Calculated properties

According to r2SCAN+rVV10, rhombohedral magnesium selenide (No. 160) has a formation enthalpy of -1.45 eV atom⁻¹. When MgSe (Fm-3m) is measured, the formation enthalpy is -293 kJ/mol, or -1.52 eV/atom (powder, tabulated experimental enthalpy).
At the r2SCAN+rVV10 level, rhombohedral rubidium beryllium antimonide Rb$_4$BeSb$_2$ (No. 166) shows a formation energy relative to the convex hull of 0.0 meV/atom, an E$_{coh}$ per atom of 2.30 eV atom⁻¹, a theoretical density of 3.19 g/cc and a SOC-corrected formation energy of -0.475 eV atom⁻¹.
According to DFT-r2SCAN, monoclinic lanthanum gold ruthenium oxide LaAuRuO$_4$ (No. 11) has a largest site-resolved magnetic moment of 1.04 Bohr magnetons, a magnetization of 0.00 T, an abs(P(E$_F$)) of 0.00 % and an energy of the lowest non-ferromagnetic order relative to the ferromagnetic state of -5 meV per magnetic atom.
At the DFT-r2SCAN level, monoclinic ordered Sn$_{0.5}$Ge$_{0.5}$F$_3$ (No. 12) shows an elastic stiffness constant C$_{46}$ of -12.7 GPa.